Calculated properties

1. vulcanite CuTe: rev-vdW-DF2 formation energy -0.04 eV/atom [measured: formation enthalpy = -23.5 kJ/mol, or -0.122 eV per atom (at 298 K, from the electromotive force of cells)]